First-principles data

- zinc-blende CdSe (space group F-43m): MS2 volume 28.5 Å³/atom; vs experiment: CdSe (P63mc): volume 28.05 Å³/atom (diffraction)
- NaICl4 (space group I4/mcm): DFT-r2SCAN calculated band gap 2.41 eV